Computed values

MgZnNiMnTi₄O₁₂ (P1, no. 1); r²SCAN+U; Neel temperature: 3.7 K; mean-field ordering temperature: 5.3 K; Weiss temperature: -8.2 K; spin-wave bandwidth: 1.5 meV; maximum spin wave speed c_max: 0.56 km/s; lowest spin-wave speed c_min: 0.21 km/s
Y2Cr2O7 (C2/m); DFT-r2SCAN; Neel temperature: 16 K; mean-field ordering temperature: 235 K; Weiss temperature: -192 K
Sr₂YMn₂GaO₇ (Ima2, no. 46); DFT-r2SCAN; Neel temperature: 217 K; mean-field ordering temperature: 392 K; Weiss temperature: -494 K; spin-wave bandwidth: 40 meV; maximum spin wave speed c_max: 15 km/s; lowest spin-wave speed c_min: 8.5 km/s
CoGeOSe (Pca2₁, no. 29); DFT-r2SCAN; Neel temperature: 123 K; mean-field ordering temperature: 250 K; Weiss temperature: -487 K; spin-wave bandwidth: 56 meV; maximum spin wave speed c_max: 29 km/s
CsGdMgTe3 (Cmcm); r²SCAN+rVV10; Neel temperature: 3.8 K; mean-field ordering temperature: 9.1 K; Weiss temperature: -9.1 K; spin-wave bandwidth: 0.67 meV; maximum spin wave speed c_max: 0.48 km/s
K₂TcBr₅Cl (I4mm, no. 107); r²SCAN+rVV10; Neel temperature: 12 K; mean-field ordering temperature: 33 K; Weiss temperature: -89 K; spin-wave bandwidth: 10 meV; maximum spin wave speed c_max: 8.2 km/s
Fe2B2O5 (P-1); r²SCAN+U; Neel temperature: 31 K; mean-field ordering temperature: 43 K; spin-wave bandwidth: 8.1 meV
RbMgMnCl5 (C2/c); r²SCAN+U+rVV10; Neel temperature: 1.5 K; mean-field ordering temperature: 2.2 K; Weiss temperature: -2.6 K; spin-wave bandwidth: 0.25 meV; maximum spin wave speed c_max: 0.17 km/s; lowest spin-wave speed c_min: 0.07 km/s
Fe₂(C₂O₄)(HPO₄)₂·4H₂O (P2₁/c, no. 14); r²SCAN+U+rVV10; Neel temperature: 17 K; mean-field ordering temperature: 59 K; Weiss temperature: -70 K
BaLa₂MnS₅ (I4/mcm, no. 140); DFT-r2SCAN; Neel temperature: 67 K; mean-field ordering temperature: 93 K; Weiss temperature: -91 K; spin-wave bandwidth: 9.9 meV; maximum spin wave speed c_max: 7.3 km/s; lowest spin-wave speed c_min: 4.4 km/s [experimental value: Néel temperature = 58.5 K (by magnetic susceptibility and specific heat, on a polycrystal)]
PdHfF6 (Fm-3m); DFT-r2SCAN; Neel temperature: 33 K; mean-field ordering temperature: 44 K; Weiss temperature: -45 K; spin-wave bandwidth: 12 meV
V4ZnC2Sb (P-6m2); DFT-r2SCAN; Neel temperature: 136 K; mean-field ordering temperature: 252 K; spin-wave bandwidth: 324 meV; maximum spin wave speed c_max: 65 km/s; lowest spin-wave speed c_min: 44 km/s
CrF3 (R-3c); r²SCAN+U; Neel temperature: 23 K; mean-field ordering temperature: 31 K; Weiss temperature: -24 K; spin-wave bandwidth: 5.7 meV; maximum spin wave speed c_max: 1.8 km/s [experimental value: Néel temperature = 69.8 K (VF3 type, canted antiferromagnet), Curie-Weiss temperature = -125 K (rhombohedral)]
potassium tetrafluoroferrate(III) (Cmcm, no. 63); r²SCAN+U; Neel temperature: 151 K; mean-field ordering temperature: 372 K; Weiss temperature: -381 K; spin-wave bandwidth: 38 meV; maximum spin wave speed c_max: 17 km/s [experimental value: Néel temperature = 137 K; KFeF4 (phase not stated): Curie-Weiss temperature = -250 K (approximate value)]
Mg₅VO₆ (C2/m, no. 12); r²SCAN+U; Neel temperature: 5.7 K; mean-field ordering temperature: 11 K; Weiss temperature: -21 K
Gd₂ReO₅ (P4/n, no. 85); DFT-r2SCAN; Neel temperature: 3.7 K; mean-field ordering temperature: 7.9 K; Weiss temperature: -9.5 K; spin-wave bandwidth: 0.61 meV; maximum spin wave speed c_max: 0.24 km/s
Co₂Ta₂O₇ (C2/m, no. 12); r²SCAN+U; Neel temperature: 16 K; mean-field ordering temperature: 26 K; Weiss temperature: -22 K; spin-wave bandwidth: 5.1 meV; maximum spin wave speed c_max: 2.1 km/s; lowest spin-wave speed c_min: 1.2 km/s
Sr₂FeO₃Br (P4/nmm, no. 129); DFT-r2SCAN; Neel temperature: 349 K; mean-field ordering temperature: 780 K; Weiss temperature: -729 K; spin-wave bandwidth: 87 meV; maximum spin wave speed c_max: 37 km/s
MoCrNiRu (Pmmm); DFT-r2SCAN; Neel temperature: 443 K; mean-field ordering temperature: 543 K; spin-wave bandwidth: 383 meV
In₃V₂F₉ (R3̄c, no. 167); r²SCAN+U; Neel temperature: 0.82 K; mean-field ordering temperature: 19 K; Weiss temperature: -18 K; spin-wave bandwidth: 1.5 meV; maximum spin wave speed c_max: 0.69 km/s; lowest spin-wave speed c_min: 0.43 km/s